First-principles data

With r2SCAN+U, we obtain for Mo2 Na1 O4 (P-1, no. 2) a maximum local magnetic moment of 1.74 μB and a magnetic polarization J of 0.00 T.

Calculations on Ba4Fe2Po2O11 (Cm) with r2SCAN yield a net magnetization of 0.00 μB per atom.

Calculations on Pt1 Ti1 Zn2 (Fm-3m, no. 225) with r2SCAN+rVV10 yield a net magnetization of 0.00 μB per atom.

Calculations on Br1 K1 O3 (R3m, no. 160) with PBEsol yield a computed minimum direct band gap of 3.511 eV.

Calculations on H2 O2 Zn1 (P-3m1, no. 164) with rev-vdW-DF2 yield a net magnetization of 0.00 μB per atom.

With PBE, we obtain for Cl6 Cr1 Cs2 Tl1 (Fm-3m, no. 225) a formation energy per atom of -1.54 eV atom⁻¹.

With PET-OMAD-S (machine-learned potential), we obtain for alpha-Hf (-0.75% biaxial strain in the (10-10) plane) a strain energy Es of 1.427 meV/atom and a mean in-plane stress σ∥ (positive = tensile) of -1.380 GPa.

With PBEsol, we obtain for CSi7 (P-4m2) an average volume per atom of 17.3 Å³/atom.

Calculations on Na2 Se3 Si1 (C2/m, no. 12) with r2SCAN yield a crystallographic density Dx of 3.06 g/cm^3 and a cohesive energy of the solid of 3.39 eV atom⁻¹.

With PBEsol, we obtain for Mo1 N2 Ti1 (P-6m2, no. 187) a minimum optical phonon frequency ω_min at the Γ point (imaginary modes negative) of 184.0 1/cm, a phonon-limited basal-plane resistivity at room temperature of 49.93 uOhm cm, a c-axis ρe-ph at room temperature of 77.24 uOhm cm, an EPC constant λ of 0.823 and an electron MFP at room temperature of 2.171 nm.

With r2SCAN+D3(BJ), we obtain for ZrSiO4 (Cmmm) a computed electronic band gap of 1.97 eV. Measurements on ZrSiO4 (phase not stated) find a band gap of 6.5 eV (approximate).

Calculations on hcp Mg with PET-MAD-S 1.6 (machine-learned potential) yield an average volume per atom of 22.8 Å³/atom. Measurements on Mg (P63/mmc) find a volume of 23.79 Å³/atom (diffraction).

With PBEsol, we obtain for anhydrite II (CaSO4) a crystallographic density Dx of 2.98 g/cm^3. When it is measured, the density is 3 g/cm³ (anhydrite, from specific gravity).

Calculations on L21 ScPd2Al (on the lattice of ScPd2Ga) with PBEsol yield a near-Fermi-level density of states (DOS, window half-width ≈ 0.2 eV) of 0.474 states/eV per atom and a Fermi velocity averaged over the Fermi surface of 6.341 10⁵ m/s.

Calculations on Na1 O1 Tl1 (R3m, no. 160) with r2SCAN yield a net magnetization of 0.00 μB per atom.

Calculations on Bi replacing Si (Bi(Si)) (next to 3 Mo, 5 Si and 2 W) in ordered W0.5Mo0.5Si2 (P2_1/m, no. 11) (12.5% Bi) with PBEsol yield a near-Fermi-level density of states (DOS, window half-width ≈ 0.4 eV) of 0.244 states/eV per atom.

Calculations on ordered MoS1.5Te0.5 (P3m1, no. 156) (-0.5% uniaxial strain along [11-20]) with HSE06 yield a computed electronic band gap of 0.60 eV.

Calculations on Al1 Ga1 P1 Sb1 (Pmm2, no. 25) with TPSS yield a minimum optical phonon frequency ω_min at the Γ point (imaginary modes negative) of 59.97 1/cm.

Calculations on B2 N1 P1 (P3m1, no. 156) with GFN1-xTB (tight binding) yield a B0 of 218 GPa.

With HSE06+D3, we obtain for Bi1 In1 S3 (Pnma, no. 62) a computed electronic band gap of 2.12 eV. In the lab, Bi1 In1 S3 (Pnma) shows a band gap of 1.3 eV (film, 500 nm, optical absorption).

Calculations on F1 Li1 (Fm-3m, no. 225) with GW (G₀W₀@PBE) yield a computed electronic band gap of 13.55 eV. Experimentally, F1 Li1 (Fm-3m) has a band gap of 14.2 eV (single crystal, direct).

With r2SCAN+rVV10, we obtain for SbTe2 (C2/m) a formation energy per atom of -0.07 eV atom⁻¹.

Calculations on Ba3 O1 Pt1 (Cmcm, no. 63) with r2SCAN+rVV10 yield a net magnetization of 0.00 μB per atom.

Calculations on Cu1 Ni3 Zn4 (I4/mmm, no. 139) (+1.6% biaxial strain in the (001) plane) with r2SCAN yield a strain component in the direction normal to (001) of -2.598 %.